Task: estimate the HSE06+D3 result for SnI₄ in P4̄3m, cubic.
Answer: computed band gap 2.47 eV
As measured, SnI4 (Pa-3) has an optical gap of 2.6 eV (film, UV-vis absorption).

Q: What does r²SCANh give for In₂Ga₂AlSb₅ in Imm2, orthorhombic?
A: The computed band gap is 0.91 eV.